Calculated properties

Within r²SCAN, Pt9VTi2 [P4/mmm] is found to have a convex hull distance ΔE_hull of 0.0 meV per atom, a cohesive energy of 6.22 eV per atom, a DOS at EF of 0.43 per eV per atom, a bare Sommerfeld coefficient of 12.2 mJ/(mol K²), a crystal density of 17.54 g/cm^3 and a formation energy with SOC of -0.769 eV per atom.

MnLaSe3 [Pnma] was studied in r²SCAN, where its convex hull distance ΔE_hull equals 42 meV per atom, its cohesive energy equals 4.49 eV per atom, its DOS at EF equals 0.31 per eV per atom, its bare Sommerfeld coefficient equals 3.70 mJ/(mol K²) and its crystal density equals 6.16 g/cm^3.

a-Se-Sb-As-Ge (27 at.% Sb, 17 at.% As and 12 at.% Ge, balance Se) was studied in r2SCAN+rVV10 (remark: a learned potential made the glass), where its vibrational contribution to the entropy at room temperature equals 5.10 k_B per atom and its zero-point energy per atom equals 24.6 meV per atom.

BiTlK2 [Pbcm] was studied in r2SCAN+rVV10, where its convex hull distance ΔE_hull equals 0.0 meV per atom, its cohesive energy equals 2.09 eV per atom, its DOS at EF equals 0.32 per eV per atom, its bare Sommerfeld coefficient equals 3.00 mJ/(mol K²), its crystal density equals 5.44 g/cm^3 and its formation energy with SOC equals -0.432 eV per atom.

NiAuGa [Cmcm] was studied in r²SCAN, where its convex hull distance ΔE_hull equals 46 meV per atom, its cohesive energy equals 3.86 eV per atom, its DOS at EF equals 0.40 per eV per atom, its bare Sommerfeld coefficient equals 2.85 mJ/(mol K²), its crystal density equals 12.38 g/cm^3 and its formation energy with SOC equals -0.227 eV per atom.

Within PBEsol+DMFT, a (010) slab of Pt2RhGe4 [C2/m] (5.0 Å thick) is found to have a linear specific heat coefficient γ of 7.518 mJ/(mol K²).

Ho2Zn17 [P63/mmc] was studied in r²SCAN, where its convex hull distance ΔE_hull equals 0.0 meV per atom, its DOS at EF equals 0.23 per eV per atom, its bare Sommerfeld coefficient equals 10.5 mJ/(mol K²) and its crystal density equals 8.22 g/cm^3.

Within PBEsol+DMFT, Ni3PtS6 [R-3] (R-3 atomic arrangement with 12% mixed pairs) is found to have a linear specific heat coefficient γ of 16.31 mJ/(mol K²).

Within r2SCAN+U, double perovskite MoLa2LiO6 is found to have a lattice vibrational entropy at 50 K of 18 J/(mol K), a lattice vibrational entropy at 100 K of 60 J/(mol K), a lattice vibrational entropy at 200 K of 149 J/(mol K), a lattice vibrational entropy at 298 K of 222 J/(mol K), a lattice vibrational entropy at 600 K of 377 J/(mol K) and a lattice vibrational entropy at 1000 K of 500 J/(mol K).

ZnIrNi2 [Pmm2] was studied in r²SCAN, where its convex hull distance ΔE_hull equals 34 meV per atom, its cohesive energy equals 4.58 eV per atom, its DOS at EF equals 0.98 per eV per atom, its bare Sommerfeld coefficient equals 9.28 mJ/(mol K²), its crystal density equals 12.89 g/cm^3 and its formation energy with SOC equals -0.118 eV per atom.

1T-niobium diselenide (NbSe2) was studied in r2SCAN+rVV10, where its convex hull distance ΔE_hull equals 47 meV per atom, its cohesive energy equals 5.02 eV per atom, its DOS at EF equals 0.60 per eV per atom, its bare Sommerfeld coefficient equals 4.23 mJ/(mol K²) and its crystal density equals 6.30 g/cm^3. Experiment gives NbSe2 (2H, P63/mmc) a Sommerfeld coefficient of 18.51 mJ/(mol K²). Experiment gives NbSe2 (hexagonal, P63/mmc) a density of 6.3 g/cm³ (298 K).

Within PBEsol+DMFT, Al5NiFe4 [P4/mmm] is found to have a linear specific heat coefficient γ of 41.44 mJ/(mol K²).

lithium oxide (Li2O) [P42/mnm] was studied in r²SCAN, where its heat capacity Cv at 50 K equals 2.7 J/(mol K), its heat capacity Cv at 100 K equals 13.2 J/(mol K), its heat capacity Cv at 200 K equals 37.5 J/(mol K), its heat capacity Cv at 298 K equals 52.2 J/(mol K), its heat capacity Cv at 600 K equals 67.8 J/(mol K) and its heat capacity Cv at 1000 K equals 72.3 J/(mol K). In experiments on Li2O (Fm-3m), the heat capacity is 54.09 J/(mol K) (298.15 K, evaluated compilation).

Within r²SCAN, Mn2TaB4 [Immm] is found to have a heat capacity Cv at 50 K of 7.7 J/(mol K), a heat capacity Cv at 100 K of 36.4 J/(mol K), a heat capacity Cv at 200 K of 85.4 J/(mol K), a heat capacity Cv at 298 K of 117.6 J/(mol K), a heat capacity Cv at 600 K of 156.1 J/(mol K) and a heat capacity Cv at 1000 K of 167.3 J/(mol K).

ordered Ga0.5Al0.5F3 [R-3] was studied in r²SCAN, where its heat capacity Cv at 50 K equals 8.0 J/(mol K), its heat capacity Cv at 100 K equals 29.6 J/(mol K), its heat capacity Cv at 200 K equals 61.2 J/(mol K), its heat capacity Cv at 298 K equals 77.2 J/(mol K), its heat capacity Cv at 600 K equals 92.8 J/(mol K) and its heat capacity Cv at 1000 K equals 97.2 J/(mol K).

Within PBEsol+DMFT, Al2Co5 [R-3m] is found to have a linear specific heat coefficient γ of 153.02 mJ/(mol K²).